First-principles data

WC-type MoP, +1% biaxial strain in the (11-20) plane; r2SCAN meta-GGA; mean atomic volume 15 Å³/atom; vs experiment: unstrained MoP (P-6m2): volume 14.35 Å³/atom (diffraction)
Sr2Pd4GaSn3 in P-4m2, No. 115; r2SCAN meta-GGA (remark: metallic, and in good metals electrons carry most of the heat); longitudinal wave velocity 3.74 km/s; transverse acoustic velocity 1.54 km/s; average sound velocity 1.74 km/s; TD 184 K; minimum lattice contribution to the thermal conductivity 0.48 W/m-K